Calculations on TiAsSe [Immm] with r²SCAN yield an absorptance averaged over the solar spectrum in the opaque limit of 48 %, a T_vis of a 10 nm film of 22 %, an energy width ΔE of the hyperbolic window of 0.00 eV and a mean imaginary part of the interband dielectric function from 800 to 2500 nm of 21.
Calculations on type-I clathrate Ba4Cu3Ge20 with HSE06 yield an average volume per atom of 22.8 A^3/atom. In experiments on it, the volume is 22.53 Å³/atom (diffraction).
Calculations on BaSrRhGe [R3m] with HSE06 yield a DOS within ~0.2 eV of EF of 0.944 states/eV per atom and an average electron speed at the Fermi level of 2.644 10⁵ m/s.
Calculations on ZnHgS2 [P3m1] with PBEsol yield a softest optical mode frequency at q = 0 (negative if unstable) of 21.36 cm^-1.
With r²SCAN, we obtain for Cu2Al2SeS3 [C2] an aa component of the lattice thermal conductivity tensor at 300 K (BTE with r2SCAN force constants) of 6.30 W/mK, a BTE-calculated b-direction phonon thermal conductivity κph at 300 K in r2SCAN of 5.76 W/mK, a κph ∥ c (300 K, BTE, r2SCAN) of 6.20 W/mK, a phonon mean free path at which the normalized cumulative κL reaches 0.5 (BTE with r2SCAN, T = 300 K) of 199.3 nm, a κL (avg., isotopically pure, 300 K, r2SCAN-BTE) of 6.11 W/mK and a relative weight of four-phonon processes in the scattering of heat-conducting phonons at 300 K (r2SCAN Boltzmann transport) of 11.8 %.
Calculations on Nb replacing Pb in α-PbO [P4/nmm] (1 of 16 replaced) with SCAN+rVV10 (remark: doubtful: it includes the strain energy of another functional's geometry) yield a substitutional energy of -0.98 eV.
Calculations on Ba2RuH6 [Fm-3m] with HSE06 yield an optical permittivity ε_opt of 3.98, a refr. index of 2.00, a birefringence δ of 0.000, a normal-incidence reflectance below the band gap of 0.110 and an optical polarizability of 15.4 Å³ per formula unit.
Calculations on Fr2GdF6 [P-62m] with r²SCAN yield a L* of 21, a CIELAB a* of -1, a CIE 1976 b* coordinate of -6 and a chroma (C*ab) of 6.